DFT results

[rVV10] tantalum tungsten telluride Ta4WTe10 in #160: calculated E_gap = 0.00 eV
[r²SCAN] intermetallic YRuSn3 in #107: L* (CIELAB colour) = 79, CIELAB red-green coordinate a* = 0.00, CIELAB b* (+ yellow, − blue) = 2, CIE 1976 a,b chroma = 2
[r2SCAN+rVV10] Mg (0001) [P63/mmc]/NaErS2 (10-14) [R-3m] stack (remark: this method failed a lab check: work of separation): W_sep = 0.459 J/m²
[MACE-MPA-0 (machine-learned potential)] intermetallic HfTi2Os3Al6 in #44 (remark: doubtful: it relaxed to a cell whose proportions differ from the given one's by over 8%): atomic volume = 15.2 Å3/atom
[r²SCAN] lithium cerium copper chloride LiCeCuCl6 in #2: calculated band gap of the insulating spin channel = 2.55 eV
[revPBE] rock-salt ZrN in Fm-3m: elastic stiffness constant C33 = 507 GPa, elastic stiffness constant C44 = 115 GPa, elastic stiffness constant C66 = 115 GPa; vs experiment: C44 = 138 GPa (rock salt)
[HSE] calcium scandium niobium oxide Ca2ScNbO6 in #148: atomic volume = 12.3 Å3/atom
[TASK] C4H5BrClN3 in #2 (remark: doubtful): electron effective mass m* = 5.82 m_0
[r²SCAN] TlCuZrS3 in Cmcm, at 300 K: Λ_median of heat-carrying phonons = 5.1 nm, κ-weighted median phonon speed = 2.7 km/s, median phonon scattering time for heat-carrying modes = 2.1 ps
[r2SCAN+rVV10] titanium telluride TiTe2 in #186: modulus of rigidity (G) = 16.5 GPa, elastic modulus = 41.7 GPa, Poisson's ratio (μ) = 0.26, density = 6.03 g/cc, bulk modulus B = 26.5 GPa, A^U = 1.8; vs experiment: TiTe2 (1T, CdI2-type trigonal, P-3m1): bulk modulus = 28.6 GPa (powder, high-pressure synchrotron XRD); TiTe2 (hexagonal, P-3m1): density = 6.34 g/cm³
[Boltzmann equation in r2SCAN] behierite (TaBO4), temperature: 300: mean κ_lat at room temperature obtained by solving the phonon Boltzmann equation with r2SCAN force constants = 45.99 W/mK, smallest principal value of the lattice thermal conductivity tensor at room temperature from the Boltzmann transport equation with r²SCAN = 43.05 W/mK, r2SCAN Boltzmann-transport lattice thermal conductivity anisotropy (highest/lowest direction) at room temperature = 1.20, r2SCAN Boltzmann-equation mean phonon linewidth relative to frequency at room temperature = 0.65 %, off-diagonal share of the lattice thermal conductivity at room temperature from r2SCAN Boltzmann transport = 0.99 %
[r2SCAN+rVV10] cesium chromium tin selenide CsCrSnSe4 in #6: number of 5p electrons per tin atom in filled states = 2.1, number of 4p electrons per selenium atom in filled states = 4.7, Se 4p-band center vs. VBM (occupied states) = -2.09 eV